Simulation summary

At the DFT-HSE06 level, AuLiSe (space group Cmcm) shows an ε(0) of 8.6. At the r2SCAN+D4 level, α-bismuth triselenide shows an ε(0) of 58.7. Experiment gives it a static permittivity of 113 (rhombohedral tetradymite, in the basal plane). According to DFT (LDA), AlYLa₂O₆ (space group R3̄) has an ε(0) of 28.3. At the DFT-PBEsol level, wurtzite lithium bromide (space group P6₃mc) (uniaxial strain ε = -4.5% along [11̄00]) shows an ε(0) of 4.7. Measurements on unstrained LiBr (Fm-3m) find a static permittivity of 13.25 (tabulated). According to DFT-r2SCAN, PaTlO₄ (space group R3̄m) has an ε(0) of 29.7. According to DFT-r2SCAN, Al2O3 (space group Pna21) has an ε(0) of 11.3. Measurements on Al2O3 (phase not stated) find a static permittivity of 9.7 (ceramic). According to DFT-PBEsol, HfSiC₂ (space group P3m1) has an ε(0) of 17.9. According to DFT-r2SCAN, SnZrF₆ (space group Fm3̄m) has an ε(0) of 15.0. According to DFT-PBEsol, anatase-type zirconium oxide has an ε(0) of 15.5. As measured, ZrO2 (phase not stated) has a static permittivity of 25 (approximate value). At the DFT-PBEsol level, normal spinel magnesium aluminum oxide (-1% isotropic strain within the (001) plane) shows an ε(0) of 8.1. Experiment gives unstrained MgAl2O4 (Fd-3m) a static permittivity of 8.75 (microwave dielectric measurement). At the DFT-PBE level, sulvanite copper niobium selenide shows an ε(0) of 7.6. At the DFT-r2SCAN level, Tl3SbS3 (space group R3m) (+2.25% uniaxial strain along [11-20], other dimensions held) shows an ε(0) of 20.1. According to DFT-PBEsol, GaInC₃N₆ (space group R3c) has an ε(0) of 11.0. At the DFT-PBEsol level, half-Heusler BiFeNb (space group F4̄3m) shows an ε(0) of 46.2. According to r2SCAN+rVV10, BaGa2GeS6 (space group P1) has an ε(0) of 12.2. According to DFT-PBEsol, CaCl2-type CaBr2 (space group Pnnm) (+0.5% uniaxial strain along [010]) has an ε(0) of 7.5.